NaCeP$_{2}$Se$_{6}$ [#14] | optB88-vdW | volume 25.7 Å³ per atom; vs experiment: volume = 25.52 Å³/atom (293 K, diffraction)
Ti3MoN4 [I-43m] | DFT (r2SCAN) | volume 9.7 Å³ per atom
YCuGa$_{6}$ [#123] | DFT (r2SCAN) | volume 17.8 Å³ per atom
Ag$_{2}$CdSnSTe$_{3}$ [#9] | DFT (r2SCAN) | volume 31.3 Å³ per atom
CaAl2Si2-type BaMg$_{2}$As$_{2}$ [#164] | DFT (r2SCAN) | volume 27.0 Å³ per atom
TaI$_{2}$Br$_{5}$ [#107] | r²SCAN+rVV10 | volume 37.6 Å³ per atom
CaPt2O6 [P-31m] | DFT (r2SCAN) | volume 12.9 Å³ per atom
GaAlNSb [#10] | DFT (PBEsol) | volume 20.9 Å³ per atom
Pd$_{2}$TlP$_{2}$ [#139] | DFT (r2SCAN) | volume 20.9 Å³ per atom
RbGa3S5 [P21/c] | r²SCAN+rVV10 | volume 24.7 Å³ per atom
SbNO [#145] | DFT (r2SCAN) | volume 16.8 Å³ per atom
Co$_{2}$SbAsS$_{2}$ [#4] | MS1 | volume 15.5 Å³ per atom
Pb$_{2}$GeTe$_{2}$F$_{2}$ [#115] | PET-MAD-S 1.6 (machine-learned potential) | volume 26.0 Å³ per atom
TiTa$_{2}$W$_{3}$ [#35] | EAM (force field) | volume 16.8 Å³ per atom
GeTi$_{3}$O$_{8}$ [#10] | PET-OMat-S (machine-learned potential) | volume 10.5 Å³ per atom
CdBe$_{4}$S$_{4}$Se [#119] | DFT (r2SCAN) | volume 16.8 Å³ per atom